{"compound": "zincblende GaAs", "system": "+0.75% shear strain between [110] and [001]", "method": "mBJ", "theoretical minimum vertical band gap [eV]": 1.416, "experiment": "unstrained GaAs (sphalerite, F-43m): band gap = 1.43 eV (at Γ)"}
{"compound": "orthorhombic Sb2Se3", "space_group": "Pnma", "system": "+1% biaxial strain in the (100) plane", "method": "PBE+D3(BJ)", "effective mass of electrons [m_0]": 0.30, "experiment": "unstrained Sb2Se3 (Pnma): electron mass = 2.2 m_e"}
{"compound": "V3Ta2Si", "space_group": "P6_3/mmc", "method": "r2SCAN", "bulk elastic modulus [GPa]": 207}
{"compound": "antiperovskite Ca3NSb", "method": "PET-MAD-S 1.6 (machine-learned potential)", "V/N [Å³ per atom]": 22.7, "experiment": "volume = 22.87 Å³/atom (diffraction)"}
{"compound": "alpha-Cr", "method": "LDA", "remark": "doubtful", "V/N [Å³ per atom]": 10.9, "experiment": "volume = 11.99 Å³/atom (diffraction)"}
{"compound": "Lu2YNa3S6", "space_group": "C2/m", "method": "LDA", "remark": "doubtful", "effective mass of electrons [m_0]": 0.47}
{"compound": "Al2FeCr", "space_group": "Fm-3m", "method": "r2SCAN", "maximum local moment m_max [μB]": 3.03, "saturation magnetisation μ_0M_s [T]": 0.74, "magnitude of the spin polarization at the Fermi level [%]": 37, "ferromagnetic stabilization energy relative to the lowest competing magnetic order [meV per magnetic atom]": 52}
{"compound": "Li4GeO3(O2)", "space_group": "C2/m", "method": "r2SCAN", "net spin moment [μB/atom]": 0.00}